Computed values

[r2SCAN] SrPt2SnSb in P4/nmm: V/N = 23.1 Å^3/atom
[r2SCAN+rVV10] PtO₂ (platinum dioxide) in Cmce, #64: V/N = 11.9 Å^3/atom
[PBEsol] ScTe₂ in C2/m, #12: V/N = 26.0 Å^3/atom
[SevenNet-0 (machine-learned potential)] ordered Hf₀.₅Zr₀.₅Ga in C2, #5, -1.5% biaxial strain in the (100) plane: V/N = 18.9 Å^3/atom
[TM] GaI₄In₂Na in P2/m, #10, +1.5% uniaxial strain along [001] (remark: doubtful: the differences between the cells may be largely numerical noise or rounding): V/N = 36.7 Å^3/atom
[r2SCAN] GdHSe in P6̄m2, #187: V/N = 17.2 Å^3/atom
[r2SCAN] AsCu₃S₄ in P4̄3m, #215: V/N = 18.2 Å^3/atom; vs expt.: AsCu3S4 (Pmn21): volume = 18.37 Å³/atom (diffraction)
[r2SCAN+rVV10] FK₃Po in Pm3̄m, #221: V/N = 29.5 Å^3/atom
[r2SCAN+rVV10] ordered Hf₀.₅Zr₀.₅Cl₄ in P2, #3: V/N = 26.9 Å^3/atom
[PBEsol] MgTiF₆ (magnesium hexafluorotitanate) in P3̄1c, #163: V/N = 12.5 Å^3/atom
[r2SCAN] As₂AuSm in Cmce, #64: V/N = 21.2 Å^3/atom
[r2SCAN+rVV10] C₄H₆MnN₆O₃ in P2₁/c, #14: V/N = 10.8 Å^3/atom; vs expt.: volume = 11.75 Å³/atom (123 K, diffraction)
[r2SCAN] ZrPtSi2 in Cmcm: V/N = 16.4 Å^3/atom
[r2SCAN] NScZr₄ in C2/c, #15: V/N = 20.4 Å^3/atom
[PBEsol] CHf₂N₃Ti₄ in C2, #5: V/N = 12.3 Å^3/atom
[r2SCAN] S₅TeZn₆ in R3, #146: V/N = 20.9 Å^3/atom
[PBEsol] BeS₂Zn in Pmn2₁, #31: V/N = 16.5 Å^3/atom
[r2SCAN] Cu₂GaScTe₄ in I4̄, #82: V/N = 28.9 Å^3/atom
[r2SCAN] AlNi₂O₄ in Fd3̄m, #227: V/N = 9.5 Å^3/atom
[r2SCAN] Ba2ZnReO6 in Fm-3m: V/N = 13.3 Å^3/atom
[SevenNet-0 (machine-learned potential)] Ag₂BaMnS₄ in I222, #23 (remark: doubtful: it relaxed to a cell whose proportions differ from the given one's by over 8%): V/N = 23.2 Å^3/atom
[r2SCAN+rVV10] Cl₄KLiZn in P2₁/m, #11: V/N = 23.9 Å^3/atom
[r2SCAN] EuSiZn in P6₃/mmc, #194: V/N = 22.0 Å^3/atom; vs expt.: volume = 23.02 Å³/atom (diffraction)
[r2SCAN] AlIn₂Pd₃Zr₃ in Amm2, #38: V/N = 18.9 Å^3/atom
[PET-OMAD-S (machine-learned potential)] RbSiH3 in P21/m: V/N = 17.0 Å^3/atom
[r2SCAN] Na₃N (sodium nitride) in Pnma, #62: V/N = 17.8 Å^3/atom; vs expt.: Na3N (Pm-3m): volume = 26.37 Å³/atom (293 K, diffraction)
[r2SCAN] Ca₅Ga₂Sb in I4/mcm, #140: V/N = 29.3 Å^3/atom
[PBEsol] CdHgMgTe₃ in P3m1, #156: V/N = 34.1 Å^3/atom
[r2SCAN+U] LiFe2GaRh2O8 in P43212: V/N = 10.5 Å^3/atom
[HISS] ThSi2-type yttrium disilicide: V/N = 18.9 Å^3/atom; vs expt.: YSi2 (P6/mmm): volume = 17.71 Å³/atom (diffraction)
[MS1] ordered Cd₀.₇₅Zn₀.₂₅S in R3m, #160: V/N = 24.2 Å^3/atom
[HSE06] AlRh in Cmmm, #65: V/N = 13.1 Å^3/atom